First-principles data

hcp lanthanum by PBEsol → lattice constant a 3.658 Å, lattice constant c 5.950 Å, density 6.689 g/cm³, mean distance to the nearest neighbour 3.649 Å [observed: La (α, P63/mmc): density = 6.17 g/cm³ (300 K)]
WSSe, isolated sheet, +1% uniaxial strain in its plane, at right angles to a shortest lattice vector by PBEsol → lattice constant a 3.203 Å, lattice constant b 5.606 Å, mean distance to the nearest neighbour 2.442 Å, height between the outermost atoms 3.372 Å, shortest distance from Se to its first shell of neighbours 2.522 Å, longest distance from Se to its first shell of neighbours 2.536 Å
zinc-blende GaAs in F-43m, at 4 GPa by PBEsol → lattice constant a 5.567 Å, density 5.570 g/cm³, mean distance to the nearest neighbour 2.410 Å, shortest distance from Ga to its first shell of neighbours 2.410 Å, longest distance from Ga to its first shell of neighbours 2.410 Å, change in volume -5.076 % [observed: GaAs (cubic zinc blende, F-43m) at ambient pressure: a = 5.653 Å (XRD peak at bulk reference position); GaAs (zincblende, F-43m) at ambient pressure: density = 5.317 g/cm³ (300 K)]
L12 PbPd3 by PBEsol → lattice constant a 4.038 Å, density 13.28 g/cm³, mean distance to the nearest neighbour 2.855 Å [observed: a = 4.021 Å (Cu3Au type, alloy in PbPd3 + Pd3Pb2 two-phase field, X-ray diffraction), density = 13.32 g/cm³ (synthetic)]